Calculated properties

1. zirconia (P4/n, #85): r²SCAN volume 10.9 A^3/atom [measured: ZrO2 (P21/c): volume = 11.72 Å³/atom (diffraction)]